First-principles data

Crystal	Space group	System	experiment	Method	Remark	Formation energy [eV atom⁻¹]
Ba2Ge2Te5	Pna21, no. 33	-	-	r2SCAN+rVV10	-	-1.03
Mn3Ga2Br8	C2/m	-	-	r2SCAN+U+rVV10	-	-0.99
TlGaPAs	R3m, no. 160	-	-	PBEsol+D3(BJ)	doubtful: it includes the strain energy of another functional's geometry	0.03
Ti3TaZn2	P-3m1, no. 164	-	-	PET-MAD-S 1.6 (machine-learned potential)	-	-0.12
RbIO3	R3m	-	-	PBEsol	-	-1.07
Ag2HgGeSe3Te	Cm	-	-	rev-vdW-DF2	doubtful: it includes the strain energy of another functional's geometry	-0.11
Sr2Cd2In6O12Te	Fmm2	-	-	r2SCAN+D3(BJ)-ATM	doubtful: it includes the strain energy of another functional's geometry	-1.70
C9H11N3S2	P-1, no. 2	-	-	r2SCAN+rVV10	-	0.00
FrLa2AgS4	Cmcm	-	-	r2SCAN+rVV10	-	-1.91
Hf6InN	R-3	-	-	r²SCAN	-	-0.55
HfPt8	I4/mmm	-	-	r²SCAN	-	-0.56
HfSiSe	P4/nmm, no. 129	-	-	r2SCAN+rVV10	-	-1.13
Fe7Co	Im-3m, no. 229	-	-	r²SCAN	-	-0.06
C7H4O2SZn	C2/c, no. 15	-	-	r2SCAN+rVV10	-	-0.33
CsLi2UCl6	C2/c, no. 15	-	-	r2SCAN+U	-	-2.14
K4AuH3	Fmmm, no. 69	-	-	LDA	doubtful: it includes the strain energy of another functional's geometry	-0.24
HgZn3S3Se	R3m, no. 160	-	-	PBEsol	-	-0.62
HfZr2As2	P4/mbm, no. 127	-	-	r²SCAN	-	-1.10
Ca3WO6	P21/c	-	formation enthalpy = -2930 kJ/mol (298 K, thermochemical tables)	HSE06	-	-2.85
LuNbC2	R-3m	-	-	r²SCAN	-	-0.68
Li4GaSbO6	C2, no. 5	-	-	r²SCAN	-	-2.09
UFe4P12	Im-3	-	-	r²SCAN	-	-0.55
In4P2AsSb	P3m1	-	-	r²SCAN	-	-0.30
Ti2Mo5	R-3m, no. 166	-	-	r²SCAN	-	-0.13
rock-salt NaF	Fm-3m	-	formation enthalpy = -576.6 kJ/mol (villiaumite)	r2SCAN+rVV10	-	-2.98
Nb4TaTi3Si4	C2/m, no. 12	-	-	OFR2	doubtful: it includes the strain energy of another functional's geometry	-0.58
Cs8K8Pb15TcCl48	P1, no. 1	-	-	r2SCAN+rVV10	-	-1.76
CdxZn1−xS (x = 0.625)	P63mc, no. 186	randomly mixed alloy	-	r2SCAN+rVV10	-	-0.84
Li2Ag2HgF6	C2/m, no. 12	-	-	r²SCAN	-	-1.95
trigonal GeSb4Te7	-	-	formation enthalpy = -135.32 kJ/mol (layered tetradymite-like, 298 K, silver-saturated, extrapolated from 455-505 K, EMF of galvanic cells)	r2SCAN+D4	-	-0.11
CsNaUCl6	P-31c, no. 163	-	-	r2SCAN+U	-	-2.18
Y5Co4Cu	P4/mmm, no. 123	-	-	HSE06	-	-0.33